First-principles data

- monoclinic BiSb₃Se₆ (P2₁/m): Boltzmann equation in r2SCAN+rVV10 coherence fraction κ_C/(κ_P + κ_C) at room temperature from r2SCAN BTE calculations 40.77 %, lattice thermal conductivity anisotropy ratio κ_max/κ_min at room temperature (BTE, r2SCAN) 4.25, r2SCAN BTE phonon thermal conductivity κ_ph in the direction of poorest heat conduction at room temperature 0.23 W/m-K, mean phonon Γ/ω at room temperature (r2SCAN BTE) 6.71 %, isotropic average of the lattice thermal conductivity tensor at room temperature (Boltzmann transport, r2SCAN meta-GGA) 0.58 W/m-K
- rhombohedral ZnHgS₂ (R3m): Boltzmann equation in r2SCAN coherence fraction κ_C/(κ_P + κ_C) at room temperature from r2SCAN BTE calculations 5.94 %, maximum-to-minimum directional phonon thermal conductivity ratio at room temperature from the r²SCAN functional 1.69, lowest directional κ_L at room temperature (r2SCAN) 1.18 W/m-K, mode-averaged phonon linewidth normalized by frequency at room temperature with the r2SCAN meta-GGA 4.6 %, isotropic average of the lattice thermal conductivity tensor at room temperature (Boltzmann transport, r2SCAN meta-GGA) 1.72 W/m-K
- hexagonal LiBC (P6₃/mmc): Boltzmann equation in r2SCAN+rVV10 coherence fraction κ_C/(κ_P + κ_C) at room temperature from r2SCAN BTE calculations 0.36 %, lattice thermal conductivity anisotropy ratio κ_max/κ_min at room temperature (BTE, r2SCAN) 4.74, r2SCAN BTE phonon thermal conductivity κ_ph in the direction of poorest heat conduction at room temperature 27.99 W/m-K, mean phonon Γ/ω at room temperature (r2SCAN BTE) 0.66 %, isotropic average of the lattice thermal conductivity tensor at room temperature (Boltzmann transport, r2SCAN meta-GGA) 97.80 W/m-K, average lattice thermal conductivity at room temperature for a grain size of 20 nm (r2SCAN+rVV10) 28.52 W/m-K
- monoclinic ZnCu₂GeTe₂S₂ (C2): Boltzmann equation in r2SCAN coherence fraction κ_C/(κ_P + κ_C) at room temperature from r2SCAN BTE calculations 1.30 %, lattice thermal conductivity anisotropy ratio κ_max/κ_min at room temperature (BTE, r2SCAN) 1.06, r2SCAN BTE phonon thermal conductivity κ_ph in the direction of poorest heat conduction at room temperature 6.17 W/m-K, mean phonon Γ/ω at room temperature (r2SCAN BTE) 2.10 %, isotropic average of the lattice thermal conductivity tensor at room temperature (Boltzmann transport, r2SCAN meta-GGA) 6.37 W/m-K
- cubic GaSb: Boltzmann equation in r2SCAN coherence fraction κ_C/(κ_P + κ_C) at room temperature from r2SCAN BTE calculations 0.44 %, lattice thermal conductivity anisotropy ratio κ_max/κ_min at room temperature (BTE, r2SCAN) 1.00, r2SCAN BTE phonon thermal conductivity κ_ph in the direction of poorest heat conduction at room temperature 37.98 W/m-K, mean phonon Γ/ω at room temperature (r2SCAN BTE) 0.49 %, average lattice thermal conductivity at room temperature (r2SCAN) 37.98 W/m-K; vs measured: thermal conductivity 40 W/(m K) (300 K)
- delafossite ScCuO₂ (R3̄m): Boltzmann equation in r2SCAN coherence fraction κ_C/(κ_P + κ_C) at room temperature from r2SCAN BTE calculations 0.67 %, lattice thermal conductivity anisotropy ratio κ_max/κ_min at room temperature (BTE, r2SCAN) 1.50, r2SCAN BTE phonon thermal conductivity κ_ph in the direction of poorest heat conduction at room temperature 19.24 W/m-K, mode-averaged phonon linewidth normalized by frequency at room temperature with the r2SCAN meta-GGA 1.6 %, isotropic average of the lattice thermal conductivity tensor at room temperature (Boltzmann transport, r2SCAN meta-GGA) 22.44 W/m-K
- α-Al₂O₃ (R3̄c): Boltzmann equation in r2SCAN coherence fraction κ_C/(κ_P + κ_C) at room temperature from r2SCAN BTE calculations 1.71 %, lattice thermal conductivity anisotropy ratio κ_max/κ_min at room temperature (BTE, r2SCAN) 1.10, r2SCAN BTE phonon thermal conductivity κ_ph in the direction of poorest heat conduction at room temperature 34.64 W/m-K, mean phonon Γ/ω at room temperature (r2SCAN BTE) 0.73 %, isotropic average of the lattice thermal conductivity tensor at room temperature (Boltzmann transport, r2SCAN meta-GGA) 35.81 W/m-K; vs measured: thermal conductivity 30 W/(m K) (hexagonal)
- M-TaGdO₄: Boltzmann equation in r2SCAN coherence fraction κ_C/(κ_P + κ_C) at room temperature from r2SCAN BTE calculations 6.80 %, mode-averaged phonon linewidth normalized by frequency at room temperature with the r2SCAN meta-GGA 2.2 %
- orthorhombic Si₂Se (Cmcm): Boltzmann equation in r2SCAN+D4 coherence fraction κ_C/(κ_P + κ_C) at room temperature from r2SCAN BTE calculations 0.31 %, r2SCAN+vdW average phonon linewidth-to-frequency ratio at room temperature 0.6 %